orthorhombic germanium disulfide (Fdd2, #43) by r²SCAN+D3 → volume per atom 25.4 Å³/atom [experiment: volume = 24.82 Å³/atom (diffraction)]